formula	space group	case	lab value	method	remark	result
AgCuIn2Se4	I-42m	at 300 K	-	r2SCAN+rVV10	-	phononic part of the thermal conductivity 1.9 W/m·K; isotopically pure lattice thermal conductivity 1.9 W/m·K; lattice thermal conductivity κ_L for 100 nm grains 1.2 W/m·K; phonon thermal diffusivity D_ph 1.2 mm²/s; volumetric heat capacity at constant volume 1.54 MJ/(m³ K); C_v-weighted anharmonic phonon linewidth as % of frequency 3.5
RbAuNpSe3	Cmcm	-	-	r2SCAN+rVV10	-	ΔE_hull 0.0 meV per atom; atomisation energy per atom 4.23 eV per atom; volumetric mass density 7.52 g cm⁻³; ΔH_f (incl. SOC) -1.270 eV per atom
tetragonal Ga₄InCuSe₈	P4̄2m	-	-	HSE06	-	calculated smallest valence-to-conduction band gap at the same k-point 1.441 eV
trigonal Sc₆O	P3̄1m	at 1 GPa	-	MACE-MPA-0 (machine-learned potential)	-	volume 20.4 Å^3/atom
BaZn11	I41/amd	-	-	r2SCAN	-	volume-normalized absorption cross section of a small nanosphere in water (400–700 nm) 8.5 μm²/μm³; volume-normalized absorption cross section of a small nanosphere in water (700–1350 nm) 2.4 μm²/μm³
TaNb4Sn	C2/m	-	-	r2SCAN	-	real dielectric function ε_1(633 nm) 1.6; imaginary part of the dielectric function at 633 nm 25
orthorhombic Ir₂Y₆Ge	Immm	-	-	r2SCAN	-	4p orbital population per Ge atom (occupied states) 3.2; normalized first moment of the occupied Ge 4p projected density of states about E_F -2.38 eV
Zn2SnSe4	I-42m	(100) surface, ending in 2 Se over Zn2Sn, from the bulk band edges	-	r2SCAN+rVV10	-	E_vac − E_VBM 6.34 eV
monoclinic HgAg₂GeTe₂Se₂	C2	negative charge carriers (e⁻)	-	HSE06 + SOC	-	peak relaxation-time-normalized power factor at 300 K with S at least 100 μV K⁻¹ in absolute value 1.1 ×10¹⁰ W/(m K² s); peak relaxation-time-normalized power factor at 600 K with S at least 100 μV K⁻¹ in absolute value 4.0 ×10¹⁰ W/(m K² s)
orthorhombic PtLa₃Sb	Pnma	-	-	r2SCAN+rVV10	-	calculated electronic band gap E_g with SOC included 0.00 eV
rhombohedral AlZnSbTe	R3m	Eu_Zn center, at the allowed chemical potentials that minimize its formation energy	-	r2SCAN+rVV10 with HSE06 band edges	-	defect formation energy E^f for a mid-gap Fermi level 1.99 eV
tetragonal dimanganese boride	I4/mcm	-	volume = 9.29 Å³/atom (diffraction)	PBEsol	-	volume 8.5 Å^3/atom
orthorhombic In₂ScLa₈	Immm	-	-	r2SCAN	-	C11 50.1 GPa; C12 31.3 GPa; C13 23.6 GPa; C22 51.2 GPa; C23 30.0 GPa; C33 45.0 GPa
BaAl2Sb2O7	R32	K on Ba's site	-	r2SCAN with HSE06 band edges	further charges may be stable	N_unpaired (q = 0) 1; N_unpaired (q = -1) 0.00
monoclinic PuY₂Rb₃Te₆	C2/m	-	-	HSE06	-	calculated E_gap 1.98 eV
cubic TiBi₁₂O₂₀	I23	Pb_Bi center	-	HSE06	-	transition level ε(+/-) measured from the VBM 1.01 eV; transition level ε(+/-) measured down from the CBM 2.52 eV
monoclinic Ag₃SeF	P2₁/c	-	-	r2SCAN	-	principal EFG component V_zz at the Se site 13.9 ×10²¹ V/m²; (V_xx − V_yy)/V_zz at the Se site 0.86; principal EFG component V_zz at the F site 6.16 ×10²¹ V/m²; (V_xx − V_yy)/V_zz at the F site 0.60
monoclinic VMnTe₃	P2₁/m	-	-	r2SCAN+rVV10	-	g(E_F) 0.37 per eV per atom
tetragonal Zn₂TeSe	I4̄2d	-	-	r2SCAN+rVV10	-	∂P_a/∂T at constant strain at 300 K 1.3 MPa/K; compressive thermal stress along b per unit temperature rise in a fixed cell at 300 K 1.3 MPa/K; compressive thermal stress along c per unit temperature rise in a fixed cell at 300 K 1.4 MPa/K
monoclinic K₃AsBr₆	P2₁/c	-	-	r2SCAN+rVV10 shifted to the HSE06 gap	-	refractive index at 589 nm for light polarized almost perpendicular to the bc plane 2.06; refractive index n for 589 nm light polarised at 5° to the c axis 2.06; b-axis refractive index at 589 nm 2.08
monoclinic zirconium oxide	-	(Ta_Zr–Oᵢ) defect complex	-	HSE06	Ta_Zr–O_i(+1) is lower with its parts further apart	metastable transition level ε(+/0) measured from the VBM 2.45 eV; metastable transition level ε(+/0) measured down from the CBM 2.76 eV
wolframite-type magnesium tungsten oxide	-	V_W center	-	HSE06	-	transition level ε(+/-) measured from the VBM 1.88 eV; transition level ε(+/-) measured down from the CBM 2.97 eV; transition level ε(-/2-) measured from the VBM 2.97 eV; transition level ε(-/2-) measured down from the CBM 1.88 eV; transition level ε(2-/3-) measured from the VBM 3.55 eV; transition level ε(2-/3-) measured down from the CBM 1.30 eV
triclinic Sr₂BaGe₃O₉	P1̄	-	-	r2SCAN	-	B_0 69 GPa
orthorhombic Zn₂CuMg₂	Cmc2₁	-	-	r2SCAN	-	average Bader charge of Mg 1.54 e; average Bader charge of Cu -1.27 e; average Bader charge of Zn -0.90 e
orthorhombic SnMg₂GeO₆	Amm2	(2,2) superlattice	-	GW (G0W0 from r2SCAN)	-	median optical excitation energy 12.41 eV
monoclinic Na₃ScY₂O₆	C2/m	cell parameters taken from Y₂ScCu₃O₆	-	PBEsol	-	wavenumber of the lowest-lying optical phonon at the Brillouin zone centre (negative if imaginary) -198.2 cm⁻¹; mean electronic dielectric constant ε_∞ 3.905; long-wavelength index of refraction (isotropic average) 1.976
orthorhombic SnGa₄O₇	Pmn2₁	-	-	r2SCAN with HSE06 band edges	-	p-type pinning energy E_pin(p) − E_VBM 1.37 eV; n-type Fermi-level limit below the conduction band edge 0.65 eV
ThCr2Si2-type Co₂LaSi₂	-	-	-	r2SCAN	-	mean formation energy of a set of vacancies 2.28 eV
Pu2Ni2Sn	P4/mbm	-	-	optPBE-vdW	not the ground state	density of electronic states g(E) within roughly 0.2 eV on either side of the Fermi level 2.994 states/eV per atom; spin polarization P close to the Fermi level 82.92 %; largest atomic spin magnetic moment 5.034 Bohr magnetons
Cu2Mn(AsO4)2	P-1	-	-	r2SCAN+U shifted to the HSE06 gap	-	direct-transition absorption onset at α = 1 × 10⁴ cm⁻¹ 2.76 eV; calculated absorption onset energy minus bandgap 0.00 eV; direct-transition absorption onset at α = 10 × 10⁴ cm⁻¹ 2.80 eV; 589 nm absorption coefficient due to k-conserving transitions 0.00 per μm; ideal solar cell efficiency for a 0.5 μm thick absorber with direct absorption only 7.5 %
trigonal barium zinc oxide	P3₁21	-	-	r2SCAN	-	most intense Raman peak 136 cm⁻¹; percentage of the total Raman spectral area in the strongest line 26; scattering efficiency of the strongest Raman line 75 ×10⁻⁹ per cm per sr; combined scattering efficiency of all Raman-active modes 290 ×10⁻⁹ per cm per sr; average ion-clamped dielectric constant 3.88
trigonal Ag₂CaSrSb₂	P3̄m1	-	-	r2SCAN+rVV10	-	Ag–Sb nearest-neighbor distance 2.73 Å; Ca–Ag nearest-neighbor distance 3.29 Å; Sr–Sb nearest-neighbor distance 3.46 Å